Simulation summary

## Fe$_{3}$In$_{5}$O$_{12}$ (P$\bar{6}$m2)
r²SCAN results
maximum local magnetic moment: 3.72 μB
magnetic polarization J: 0.00 T
energy of the lowest non-ferromagnetic order relative to the ferromagnetic state: -245 meV per magnetic atom

## Bi$_{2}$LuV (I4mm)
r2SCAN+rVV10 results
maximum local magnetic moment: 2.08 μB
magnetic polarization J: 0.00 T
abs((N_↑ − N_↓)/(N_↑ + N_↓)) at E$_{F}$: 6 %

## STeV (C2/m)
r2SCAN+rVV10 results
remark: the magnetic order is undecided
maximum local magnetic moment: 1.33 μB
magnetic polarization J: 0.00 T
abs((N_↑ − N_↓)/(N_↑ + N_↓)) at E$_{F}$: 0.00 %
energy of the lowest non-ferromagnetic order relative to the ferromagnetic state: -1 meV per magnetic atom

## Ti3S4F (P1)
r2SCAN+rVV10 results
maximum local magnetic moment: 0.65 μB
magnetic polarization J: 0.01 T
abs((N_↑ − N_↓)/(N_↑ + N_↓)) at E$_{F}$: 8 %

## SrLa3Mn4Sn4 (Pm)
r²SCAN results
maximum local magnetic moment: 4.19 μB
magnetic polarization J: 0.00 T
abs((N_↑ − N_↓)/(N_↑ + N_↓)) at E$_{F}$: 15 %
energy of the lowest non-ferromagnetic order relative to the ferromagnetic state: -27 meV per magnetic atom

## F$_{4}$Mo$_{2}$O (Cc)
r2SCAN+U results
maximum local magnetic moment: 1.69 μB
magnetic polarization J: 0.00 T
energy of the lowest non-ferromagnetic order relative to the ferromagnetic state: -23 meV per magnetic atom

## Cu$_{2}$O$_{6}$V$_{3}$ (P$\bar{1}$)
r2SCAN+U results
maximum local magnetic moment: 1.46 μB
magnetic polarization J: 0.00 T
energy of the lowest non-ferromagnetic order relative to the ferromagnetic state: -11 meV per magnetic atom

## Zr2Ti6CrMn6Fe9 (R-3m)
r²SCAN results
maximum local magnetic moment: 2.69 μB
magnetic polarization J: 0.83 T
abs((N_↑ − N_↓)/(N_↑ + N_↓)) at E$_{F}$: 15 %

## Cu$_{5}$F$_{2}$Li$_{2}$Na$_{3}$O$_{6}$ (P2$_{1}$/m)
r²SCAN results
remark: the magnetic order is undecided
maximum local magnetic moment: 0.61 μB
magnetic polarization J: 0.00 T
abs((N_↑ − N_↓)/(N_↑ + N_↓)) at E$_{F}$: 0.00 %
energy of the lowest non-ferromagnetic order relative to the ferromagnetic state: -1 meV per magnetic atom

## Cr2ZrGeTe6 (Fdd2)
r2SCAN+rVV10 results
maximum local magnetic moment: 3.19 μB
magnetic polarization J: 0.25 T
energy of the lowest non-ferromagnetic order relative to the ferromagnetic state: 24 meV per magnetic atom

## O$_{4}$ThV (I4$_{1}$/amd)
r²SCAN results
maximum local magnetic moment: 0.71 μB
magnetic polarization J: 0.00 T
energy of the lowest non-ferromagnetic order relative to the ferromagnetic state: -5 meV per magnetic atom

## CuO$_{4}$Pd$_{3}$ (P2/m)
r2SCAN+U results
maximum local magnetic moment: 0.66 μB
magnetic polarization J: 0.00 T
abs((N_↑ − N_↓)/(N_↑ + N_↓)) at E$_{F}$: 0.00 %
energy of the lowest non-ferromagnetic order relative to the ferromagnetic state: -37 meV per magnetic atom

## F$_{5}$GeV (C2/c)
r2SCAN+U results
remark: the magnetic order is undecided
maximum local magnetic moment: 1.52 μB
magnetic polarization J: 0.24 T
energy of the lowest non-ferromagnetic order relative to the ferromagnetic state: 0.0 meV per magnetic atom

## orthorhombic FeLaO$_{3}$
r2SCAN+U results
maximum local magnetic moment: 3.93 μB
magnetic polarization J: 0.00 T
energy of the lowest non-ferromagnetic order relative to the ferromagnetic state: -239 meV per magnetic atom
measured: ordered moment 3.9 μB (orthorhombic perovskite, for Fe), saturation magnetisation 0.008294 T (weak ferromagnetism of canted antiferromagnet)

## YThFe2Rh2GeSi3 (P4mm)
r²SCAN results
maximum local magnetic moment: 2.77 μB
magnetic polarization J: 0.38 T
abs((N_↑ − N_↓)/(N_↑ + N_↓)) at E$_{F}$: 8 %
energy of the lowest non-ferromagnetic order relative to the ferromagnetic state: 5 meV per magnetic atom

## Ni$_{3}$S$_{4}$Zn (R$\bar{3}$m)
r2SCAN+rVV10 results
maximum local magnetic moment: 1.28 μB
magnetic polarization J: 0.00 T

## In14CrGe6S28 (P1)
r2SCANh results
remark: the magnetic order is undecided
maximum local magnetic moment: 3.43 μB
magnetic polarization J: 0.04 T

## MnTe$_{2}$Tl$_{2}$ (R$\bar{3}$m)
HSE06+D3 results
remark: the magnetic order is undecided
maximum local magnetic moment: 4.53 μB
magnetic polarization J: 0.00 T
energy of the lowest non-ferromagnetic order relative to the ferromagnetic state: -9 meV per magnetic atom

## MgNi$_{3}$S$_{4}$ (R$\bar{3}$m)
r²SCAN results
maximum local magnetic moment: 1.34 μB
magnetic polarization J: 0.00 T

## CoMn$_{2}$ (I4/mmm)
r²SCAN results
maximum local magnetic moment: 3.41 μB
magnetic polarization J: 0.00 T
abs((N_↑ − N_↓)/(N_↑ + N_↓)) at E$_{F}$: 0.00 %
energy of the lowest non-ferromagnetic order relative to the ferromagnetic state: -180.3 meV per magnetic atom

## Sc8Zn3B12 (Imm2)
r²SCAN results
remark: the magnetic order is undecided
maximum local magnetic moment: 0.13 μB
magnetic polarization J: 0.01 T
abs((N_↑ − N_↓)/(N_↑ + N_↓)) at E$_{F}$: 4 %
energy of the lowest non-ferromagnetic order relative to the ferromagnetic state: 2 meV per magnetic atom

## Fe5B12N12S5 (C2/m)
r²SCAN results
maximum local magnetic moment: 2.76 μB
magnetic polarization J: 0.00 T
energy of the lowest non-ferromagnetic order relative to the ferromagnetic state: -354 meV per magnetic atom

## Au2IrO3 (C2/m)
r²SCAN results
maximum local magnetic moment: 0.44 μB
magnetic polarization J: 0.00 T
abs((N_↑ − N_↓)/(N_↑ + N_↓)) at E$_{F}$: 0.00 %
energy of the lowest non-ferromagnetic order relative to the ferromagnetic state: -42 meV per magnetic atom

## LiFe47Ge16 (I4/mmm)
r²SCAN results
maximum local magnetic moment: 2.76 μB
magnetic polarization J: 1.81 T
abs((N_↑ − N_↓)/(N_↑ + N_↓)) at E$_{F}$: 2 %
energy of the lowest non-ferromagnetic order relative to the ferromagnetic state: 65 meV per magnetic atom